{"formula": "Au2Mn (tetragonal, I4/mmm, Z = 2)", "source": "measured", "unit cell volume [Å³]": 99.38}
{"formula": "UO3 (ReO3 type, Pm-3m, Z = 1, unstable phase)", "source": "measured", "unit cell volume [Å³]": 71.78}
{"formula": "YRu4P12 (filled skutterudite, Im-3, Z = 2)", "source": "measured", "unit cell volume [Å³]": 517.7}
{"formula": "CoSe (P4/nmm, Z = 2, 3 K, neutron powder diffraction)", "source": "measured", "unit cell volume [Å³]": 72.84}
{"formula": "Ba2GaP4HO14 (P-1, Z = 1, 295 K, diffraction)", "source": "measured", "unit cell volume [Å³]": 276.4}
{"formula": "TaBe3 (NbBe3 type, R-3m, hexagonal axes, Z = 9)", "source": "measured", "unit cell volume [Å³]": 372.3}
{"formula": "H4C6S2IN (P212121, Z = 4, 295 K, diffraction)", "source": "measured", "unit cell volume [Å³]": 820.2}
{"formula": "Ba3ErMn2O9 (Cmc21, Z = 4, diffraction)", "source": "measured", "unit cell volume [Å³]": 847.3}
{"formula": "C7H6Cl2N2S (P-1, 36 atoms per cell, 291 K, diffraction)", "source": "measured", "unit cell volume [Å³]": 457}
{"formula": "LiB3O5 (Pna21, 36 atoms per cell, 273 K, diffraction)", "source": "measured", "unit cell volume [Å³]": 320.7}
{"formula": "SmFeC2 (Amm2, 8 atoms per cell, polycrystal, powder diffraction)", "source": "measured", "unit cell volume [Å³]": 103.3}
{"formula": "Ca5(PO4)3Cl (chlorapatite, P63/m, 42 atoms per cell, 298 K, X-ray diffraction)", "source": "measured", "unit cell volume [Å³]": 544.2}